DFT results

Compound  Space group  System  Theory  Remark  Result  measured
rhombohedral BiFeO3(11-20)/cubic Mg2GeO4(110) interface  -  -  r²SCAN+rVV10 with HSE06 band edges  -  valence-band edge of the film above that of the substrate 1.25 eV; conduction-band edge of the film above that of the substrate -0.62 eV  -
MnFe2Pt2Ni5 intermetallic  P4/mmm  uniaxial strain ε = -0.5% along [100]  PBEsol  -  volume 11.8 Å^3/atom  -
K3LiIrO4  C2/c  -  r2SCAN  -  cohesive energy including spin-orbit coupling 3.95 eV per atom  -
copper iron rhodium oxide (CuFeRhO4)  C2221  -  r²SCAN+U  -  electron effective mass for density of states calculations 5.4 m₀; effective density of states in the conduction band at 300 K 3.2e+20 cm^-3; energy distance to the next-lowest conduction band with the same spin orientation 0.00 eV; energy separation to the opposite-spin conduction band minimum 1.27 eV; effective hole mass 4.2 m₀; valence-band density-of-states effective mass 4.4 m₀  -
Sc2Fe3Si  P63/mmc  (20-23) surface  r2SCAN  -  surface formation energy 2.10 J/m²  -
BaCd2AuZn  I4mm  -  r²SCAN+rVV10  -  formation energy -0.41 eV per atom  -
manganese chromium tin chloride (MnCrSnCl6)  Cc  -  r²SCAN+U+rVV10  -  E_hull 29 meV per atom; theoretical density 3.25 g/cc; formation energy per atom including spin-orbit coupling -1.341 eV per atom  -
barium thorium nitride (BaThN2)  P63/mmc  -  r2SCAN  -  barium 5p occupation number per atom 5.9; DOS-weighted average of E − E_VBM over occupied Ba 5p states -12.78 eV; thorium 6d occupation number per atom 1.9; DOS-weighted average of E − E_VBM over occupied Th 6d states -2.04 eV; thorium 5f occupation number per atom 0.6; DOS-weighted average of E − E_VBM over occupied Th 5f states -1.26 eV  -
α-NiS  -  -  PET-OMat-S (machine-learned potential)  -  lowest Γ-point phonon frequency excluding acoustic modes (imaginary reported as negative) 99.99 1/cm  -
In5N2Sb3  Imm2  +1.6% axial strain along [010] at fixed cross-section  r2SCAN  -  average nearest-neighbor distance 2.506 Å; minimum distance from N to its nearest neighbors 2.141 Å; largest N–ligand distance in the first coordination shell 2.265 Å  -
cubic YbPd(111) on a trigonal SrMg2Sb2(0001) substrate  -  -  r²SCAN+rVV10  -  shortest nearest-neighbor distance across the interface 2.73 Å  -
aphthitalite (K3Na(SO4)2)  -  -  r²SCAN shifted to the HSE06 gap  -  refractive index at 589 nm (E ⊥ c) 1.55; c-axis refractive index at 589 nm 1.56  refractive index 1.494 (powder, at 589 nm, in the basal plane, grain immersion), refractive index 1.4996 (glaserite, single crystal, at 589 nm, along c)
Sm5Ga3 intermetallic  P4/ncc  -  r2SCAN  4f levels left out  calculated energy band gap 0.00 eV  -
CuSe2O5  C2/c  -  r²SCAN+rVV10  -  single-crystal elastic constant C46 -3.2 GPa  -
Ce5P4S  Immm  -  r2SCAN  -  mean Bader effective charge Q_B of Ce 1.67 e; mean Bader effective charge Q_B of P -1.73 e; mean Bader effective charge Q_B of S -1.42 e  -
BaMo4O8(PO4)2  I-42m  V_{Mo} defect, in the growth environment that most promotes this defect  r²SCAN with HSE06 band edges  -  formation energy at the VBM for charge state -3 10.35 eV; formation energy at the VBM for charge state -4 13.50 eV; formation energy at the VBM for charge state -5 17.53 eV; formation energy at the VBM for charge state -6 20.86 eV  -
lanthanum yttrium germanide (La2YGe2)  P4/mbm  -  r2SCAN  -  V_zz at the La nucleus -15.5 ×10²¹ V/m²; quadrupole asymmetry parameter for lanthanum 0.87; magnitude of e²qQ/h at the La site 77.4 MHz; maximum lanthanum nuclear quadrupole resonance (NQR) frequency 15.2 MHz; V_zz at the Y nucleus 10.9 ×10²¹ V/m²; quadrupole asymmetry parameter for yttrium 0.00  -
chromium nitride (Cr3N)  P6322  -  PBEsol  -  volume 9.9 Å^3/atom  -
ordered ferroelectric HfZrO4  -  diffusion of interstitial Zn, neutral  HSE06  this method missed its lab check  activation energy for migration along [1 0 0] 1.65 eV  -
Hf5Al intermetallic  Cmmm  -  HSE06  -  lowest Γ-point phonon frequency excluding acoustic modes (imaginary reported as negative) 93.11 1/cm  -
hexagonal Sc5Ge3(10-10) on a rhombohedral LaCuO2(01-12) substrate  -  -  r²SCAN+rVV10  -  shortest nearest-neighbor distance across the interface 2.02 Å; interface dipole Δ 0.90 eV  -
SrB4S7  Pmn21  -  r2SCAN  -  bandgap pressure coefficient α_P -56.0 meV/GPa; calculated change in band gap per unit volumetric strain 3.95 eV; calculated slope of the minimum direct gap vs. ln(V/V_0) 3.17 eV; B 70.5 GPa  -
HfTi3C2N2  P4/mmm  -  r2SCAN  -  a-axis lattice constant 4.384 Å; cell length c 4.349 Å; theoretical density 7.434 g/cc; average nearest-neighbor distance 2.174 Å  -
bismuth copper oxide (BiCuO2)  P21/m  H_{i} defect  HSE06  further charges may be stable  (-1/+1) transition level above the valence band 1.72 eV; (-1/+1) transition level below the conduction band 0.11 eV  -
bismuth zinc rhodium oxide (Bi2ZnRhO6)  R3  -  r2SCAN  -  calculated band gap in the presence of spin-orbit coupling 0.00 eV  -
Zr3Au5 intermetallic  P4/mmm  -  r2SCAN  -  calculated band gap in the presence of spin-orbit coupling 0.00 eV  -
Ba2Cu2HfS5  C2/m  -  r²SCAN + SOC  The undoped crystal's own electrons and holes change the coefficient by 10 μV/K or more up to 10¹⁹ per cm³ at 600 K and up to 10²⁰ at 900 K, and the second set's often at heavier doping and lower temperature too. Those values, of which some even have their sign reversed, hang on the gap, and on giving electrons and holes the same relaxation time. r2SCAN usually makes a gap too narrow. HSE06 gives these bands a gap of 1.07 eV  Seebeck coefficient α at 300 K without doping -160 μV/K; Seebeck coefficient α at 600 K without doping -125 μV/K; Seebeck coefficient α at 900 K without doping -112 μV/K  -
Cu  Fm-3m  -1% uniaxial strain along [110]  PBEsol  -  ρ(300 K) 1.6 uOhm cm  unstrained Cu (Fm-3m): resistivity 1.67 μΩ cm (293 K, bulk)
amorphous ZrO2  -  Ir_{Zr} defect, site-mean value, E_F = 0 eV relative to the VBM, reservoirs fcc Ir and hexagonal ω-Zr  r2SCAN  the same calculation in HSE06 failed its lab check; a learned potential made the glass  ΔH_f of the defect, charge state +1 8.73 eV; ΔH_f of the defect, charge state 0 9.98 eV; ΔH_f of the defect, charge state -1 11.77 eV; ΔH_f of the defect, charge state -2 14.51 eV; ΔH_f of the defect, charge state -3 17.19 eV  -
K3VO(CO3)(O2)2  Cm  -  r2SCAN  signs depend on the cell's orientation  piezoelectric modulus d31 -0.5 pC/N; piezoelectric modulus d32 -3.0 pC/N; piezoelectric modulus d33 3.6 pC/N; piezoelectric modulus d35 3.1 pC/N  -
(NH4)2Be2NiF8·6H2O  P21/c  -  r²SCAN+U+rVV10  -  average Bader volume per N atom 16.1 Å^3; average Bader volume per H atom 2.0 Å^3; average Bader volume per Be atom 1.3 Å^3; average Bader volume per Ni atom 8.9 Å^3; average Bader volume per O atom 17.2 Å^3; average Bader volume per F atom 16.2 Å^3  -
Y3Ir8B6  Fmmm  -  r2SCAN  -  compression modulus 240 GPa  -